Calculated properties

formula	space group	system	functional	remark	highest optical phonon frequency at Γ [1/cm]	experiment
rhombohedral SrTiO3 (strontium titanium oxide)	R-3	-1.5% (10-10) biaxial strain	r²SCAN	without LO-TO splitting	711	unstrained SrTiO3 (cubic perovskite, Pm-3m): highest zone-centre phonon 546 cm⁻¹ (earlier experimental reports)
tetragonal Ni5Au	P4/mmm	-	PET-OMat-S (machine-learned potential)	without LO-TO splitting	268	-
orthorhombic Ca2Al2O5 (C2A)	Ima2	-	r²SCAN	without LO-TO splitting	825	-
Ga5PAsSb3	R3m	-1.6% biaxial strain in the (10-10) plane	r²SCAN	without LO-TO splitting	357	-
Ba8ZrTi7O24	I4mm	-	r²SCAN	has imaginary modes; without LO-TO splitting	801	-
monoclinic MoP2 (molybdenum diphosphide)	C2/m	-	r²SCAN	without LO-TO splitting	466	-
triclinic Ag2HgGeS2TeSe	P1	lattice parameters set to Ag2HgSnS2TeSe values	r²SCAN	without LO-TO splitting	331	-
trigonal TaWN	P3m1	-	PET-OMAD-S (machine-learned potential)	without LO-TO splitting	561	-
tetragonal SrCaMo2O8	I-4m2	-	r²SCAN	without LO-TO splitting	951	SrCaMo2O8 (alloy, I41/a): highest zone-centre phonon 880 cm⁻¹ (Raman)
Z-phase TaCrN	-	-0.75% (001) biaxial strain	MACE-MPA-0 (machine-learned potential)	without LO-TO splitting	415	-
tetragonal AgBO2 (silver metaborate)	I-42d	-	r2SCAN+rVV10	without LO-TO splitting	971	-
rhombohedral Y3Ag4AsS8	R-3m	-	r²SCAN	has imaginary modes; without LO-TO splitting	298	-
tetragonal KC2S2	I4/mmm	-	PET-MAD-S 1.6 (machine-learned potential)	without LO-TO splitting	1460	-
tetragonal ZrTi2CuIn2	I4/mmm	-	GGA-PBEsol	without LO-TO splitting	254	-
rhombohedral Sn2AlTaO6	R-3	-	HSE	without LO-TO splitting	847	-
Ge(PO4)F	Pnma	-	r²SCAN	without LO-TO splitting	1210	-
Ce(IO3)4	P42/n	-	r2SCAN+rVV10	without LO-TO splitting	827	-
Heusler TiCo2Al	-	+3.6% (001) biaxial strain	r²SCAN	without LO-TO splitting	365	-
cubic Sc2Ir	Fd-3m	-	r²SCAN	without LO-TO splitting	292	-
orthorhombic Ca2PdNiZn	Imm2	at p = 5 GPa	GGA-PBEsol	without LO-TO splitting	244	-
Ba2SSe	R-3m	-	PET-OMAD-S (machine-learned potential)	without LO-TO splitting	182	-
CdHg5S2Se4	P1	-	optPBE-vdW	without LO-TO splitting	245	-
tetragonal BiOCl	P4/nmm	-	r2SCAN+rVV10	without LO-TO splitting	487	-
Ca4SbS2Cl	I4/mmm	-	PET-OMAD-S (machine-learned potential)	without LO-TO splitting	257	-